First-principles data

1. Cu3Au-type Pt₃Sn, at 8 GPa: r²SCAN resistivity at 300 K 50.2 μΩ cm [experiment: Pt3Sn (Pm-3m): resistivity 162 μΩ cm (film, 60 nm, 295 K, DC transport on a Hall bar)]
2. Cd1 Te1, at 1 GPa: r²SCAN computed band gap 1.25 eV [experiment: Cd1 Te1 (zinc blende, F-43m) at ambient pressure: band gap 1.5 eV]
3. AgBiO2 [P21/m]: r²SCAN static dielectric constant 22.4
4. La1 Re1 Si1 [P4/nmm, No. 129]: r²SCAN energy above competing phases 138 meV/atom, states at Fermi level 0.83 per eV per atom
5. F9 Ga1 Sn3 [R-3, No. 148]: r²SCAN+rVV10 formation energy -2.58 eV/atom
6. B1 Ga1 P2 [R3m, No. 160]: PBEsol lattice constant a 3.509 Å, lattice constant c 17.58 Å, density 3.786 g/cm³, mean distance to the nearest neighbour 2.068 Å
7. pyrite-type CdO₂: HSE06 computed band gap 3.16 eV
8. MnV3O4 [R-3m]: r²SCAN+U density 5.50 g/cm³
9. C1 N1 Ti3 [R3m, No. 160]: PET-OMat-S (machine-learned potential) formation energy -1.16 eV/atom
10. ThCr2Si2-type ScCo₂Si₂: r²SCAN resistivity at 300 K 13.9 μΩ cm
11. alpha-CaF₂: HSE06 computed band gap 9.49 eV [experiment: band gap 12.0 eV (fluorite)]
12. MgTa3H5 [Cm]: r²SCAN density 11.04 g/cm³, cohesive energy 4.32 eV/atom, states at Fermi level 0.129 per eV per atom
13. In1 S1, 2D form, two layers, parallel, S over S: MS2 computed smallest direct gap 1.919 eV
14. PrO(NO3) [Pcca], temperature: 300: self-consistent phonons (a learned potential corrected by r²SCAN+rVV10, on DFT's structure as the potential relaxed it when warm) lowest static frequency in the superlattice at 300 K by SCPH in a potential corrected to r2SCAN 36 cm⁻¹, static frequency of the softest mode that doubles the cell at 300 K by SCPH in a potential corrected to r2SCAN 36 cm⁻¹, static frequency of the lowest optical mode at Γ at 300 K by SCPH in a potential corrected to r2SCAN 64 cm⁻¹, static frequency of the lowest optical mode at Γ, if it's polar, at 300 K by SCPH in a potential corrected to r2SCAN 64 cm⁻¹, anharmonicity σ at 300 K by SCPH in a potential corrected to r2SCAN+rVV10 0.30, volume at 300 K by SCPH in a potential corrected to r2SCAN 12.62 Å³ per atom
15. Ni2 Sb1 Te2 [P6₃/mmc, No. 194]: r²SCAN+rVV10 width of the hyperbolic range of photon energy 0.00 eV, chroma C* 1, lightness L* 80, redness a* 1, yellowness b* 0.00, least plasma energy over polarisations 2.62 eV
16. C4 Sc1 Ta3 [Pm-3m, No. 221]: PBEsol magnetic moment 0.00 μB/atom